Calculated properties

titanium dioxide [#59]
functional: r²SCAN+rVV10
frequency of the lowest-lying optic mode at the zone centre: 107 cm-1
ω_max(Γ) with LO–TO splitting: 923 cm-1
lowest principal static relative permittivity: 6.47

2H-tin disulfide [#164], under uniaxial strain of -2.25% in the [1-100] direction, other dimensions fixed
functional: LDA+SOC
calculated bandgap energy: 1.0 eV
experiment: unstrained SnS2 (CdI2 type, berndtite, P-3m1): band gap = 2.2 eV

Ba2PdZn [Amm2]
functional: anisotropic Eliashberg theory in PBEsol
superconducting transition temperature from anisotropic Eliashberg theory: 0.0 K

ringwoodite (magnesium orthosilicate)
functional: PBEsol
remark: without LO-TO splitting
highest phonon wavenumber at q = 0 (without LO–TO splitting): 810 cm-1
experiment: highest zone-centre phonon = 834 cm⁻¹ (Raman)

Fe4Ge4U3 [#71]
functional: PBE
heat of formation: -0.3 eV per atom

CaPt2Zn2 [I4/mmm]
functional: r2SCAN
mass per unit volume: 10.02 g/cm³
energy above the convex hull of competing phases: 47 meV atom⁻¹
atomization energy per atom: 4.03 eV per atom
DOS(E_F): 0.34 per eV per atom

ClCsO3 [#160], at the lattice parameters of RbO3Cl
functional: WC
harmonic mean of the directional hole effective masses: 1.587 m₀

cesium hexachlorobismuthate(III) [#14]
functional: HSE06
calculated bandgap energy: 5.1 eV

rhombohedral antimony [#166]
functional: PBE
remark: doubtful: the k-mesh, or the interpolation on it, may be too coarse
density of states N(E) averaged over approximately E_F ± 0.2 eV: 0.069 states/eV per atom

NaOTl [#87]
functional: DD-r²SCANH with spin-orbit coupling
calculated bandgap energy: 2.0 eV

CNTaZr [#123]
functional: PBEsol
cell volume per atom: 11 Å³/atom

rubidium [#229], pressurized to 2 GPa
functional: PBEsol
unit cell dimension a: 4.946 Å
mass per unit volume: 2.345 g/cm³
mean NN distance: 4.284 Å
shortest Rb nearest-neighbour distance: 4.284 Å
maximum first-shell Rb–neighbour separation r_max: 4.284 Å
ΔV/V_0: -29.96 %
experiment: Rb (bcc, Im-3m) at ambient pressure: a = 5.705 Å (293 K); Rb (cubic, Im-3m) at ambient pressure: density = 1.53 g/cm³